Calculated properties

* Cu1 Mn2 Pd6 (space group P42/mnm): r2SCAN meta-GGA electrons per atom (filled shells, Mn 3d) 5.4, band centre from the Fermi level (filled shells, Mn 3d) -2.99 eV, electrons per atom (filled shells, Pd 4d) 9.4, band centre from the Fermi level (filled shells, Pd 4d) -2.65 eV, electrons per atom (filled shells, Cu 3d) 9.8, band centre from the Fermi level (filled shells, Cu 3d) -2.29 eV
* Fe3 Ta1 (space group R3m): r2SCAN meta-GGA states at the Fermi level 0.71 per eV per atom
* SrTiF6 (space group P42/mcm), ion: Mn2+, site: Sr: a hybrid's calculation of manganese's light (HSE06 ΔSCF on r2SCAN+U's structure, scaled to measurement) energy of Mn²⁺'s emission 2.55 eV
* MnRh2Al3 (space group P4/mmm), +3% biaxial strain in the (110) plane: r2SCAN meta-GGA lattice constant a 2.941 Å, lattice constant c 9.654 Å, density 6.803 g/cm³, mean distance to the nearest neighbour 2.572 Å, shortest distance from Mn to its first shell of neighbours 2.659 Å, longest distance from Mn to its first shell of neighbours 2.736 Å
* Cd1 Cu2 Ge1 Se1 Te3 (space group Cm): r2SCAN+rVV10 bulk modulus 57 GPa
* kasolite (PbUSiO6·H2O): r2SCAN meta-GGA elastic constant (C46) -0.9 GPa
* CaTe2 (space group I4/mcm): r2SCAN+rVV10 volume 30.9 Å³ per atom
* As1 Ga2 In1 Sb2 (space group Imm2): PET-OMAD-S (machine-learned potential) lowest optical phonon at the zone centre (negative if imaginary) 49.33 cm⁻¹, mean lattice thermal conductivity at 300 K 11.81 W/(m K), mean lattice thermal conductivity at 300 K with a single isotope of each element 11.91 W/(m K)